DFT results

Q: What does DFT-r2SCAN give for Ca2Ba2As2O in I4/mmm, #139?
A: The bulk modulus B0 is 49 GPa.

Task: estimate the PET-MAD-S 1.6 (machine-learned potential) result for La4GeAsTe2 in P2/m.
Answer: bulk modulus B0 52 GPa

Task: estimate the SevenNet-l3i5 (machine-learned potential) result for Cu5MnSb in P4/mmm, #123.
Answer: bulk modulus B0 84 GPa

Task: estimate the DFT-r2SCAN result for Rh3V12Si in Pmmm, #47.
Answer: bulk modulus B0 227 GPa

Q: What does revPBE give for rock-salt silver monochloride in Fm-3m, #225?
A: The bulk modulus B0 is 33 GPa.
When AgCl (Fm-3m) is measured, the bulk modulus is 44.03 GPa (rock salt, single crystal, 300 K, adiabatic, ultrasonic pulse).

Task: estimate the DFT-r2SCAN result for Sc4Ge2O in I4/mmm, #139.
Answer: bulk modulus B0 103 GPa

Task: estimate the DFT-r2SCAN result for Sn5Pt4Zr4Mg2 in R3m, #160.
Answer: bulk modulus B0 109 GPa

Q: What does DFT-PBEsol give for Al3FeMn2 in P4/mmm, #123?
A: The bulk modulus B0 is 159 GPa.

Q: What does r2SCAN+rVV10 give for MnBiBa2S5 in Cmc21, #36?
A: The bulk modulus B0 is 45 GPa.

Q: What does DFT-r2SCAN give for AuLa4 in I4/mmm, #139?
A: The bulk modulus B0 is 37 GPa.

Task: estimate the PET-OMat-S (machine-learned potential) result for ZnCaBaP2 in Cmc21, #36.
Answer: bulk modulus B0 48 GPa

Task: estimate the DFT-r2SCAN result for CaTeO4 (calcium tellurate) in Pbcn, #60.
Answer: bulk modulus B0 95 GPa

Task: estimate the DFT-r2SCAN result for Sc2ZrGa4 in Immm.
Answer: bulk modulus B0 93 GPa

Task: estimate the DFT-PBEsol result for Hf4ZrRh in P4/mmm.
Answer: bulk modulus B0 125 GPa

Q: What does r2SCAN+U give for Cr2ScSbO8 in Cm, #8?
A: The bulk modulus B0 is 164 GPa.

Q: What does DFT-r2SCAN give for Sc5P2 in P-1?
A: The bulk modulus B0 is 75 GPa.

Q: What does r2SCAN+rVV10 give for ZnC8O4F4·4H2O in P-1?
A: The bulk modulus B0 is 30 GPa.

Task: estimate the DFT-r2SCAN result for Mn3B4 in Immm.
Answer: bulk modulus B0 243 GPa

Task: estimate the r2SCAN+U result for MnZnSrF6 in P312, #149.
Answer: bulk modulus B0 71 GPa

Q: What does DFT-r2SCAN give for Au2CuZr in Pmmn, #59?
A: The bulk modulus B0 is 154 GPa.

Q: What does DFT-r2SCAN give for MgH2 (magnesium dihydride) in Pbca, #61?
A: The bulk modulus B0 is 54 GPa.
In experiments on it, the bulk modulus is 49.8 GPa (AuSn2 type).

Task: estimate the DFT-r2SCAN result for B6P in R-3m.
Answer: bulk modulus B0 207 GPa
Measurements on it find a bulk modulus of 192 GPa (rhombohedral, alpha-boron related, powder, 300 K, synchrotron X-ray diffraction in diamond anvil cell).

Q: What does r2SCAN+rVV10 give for NbTi2S6 in C2/m, #12?
A: The bulk modulus B0 is 43 GPa.

Task: estimate the DFT-r2SCAN result for Sn3Sc7C2 in Cmmm, #65.
Answer: bulk modulus B0 90 GPa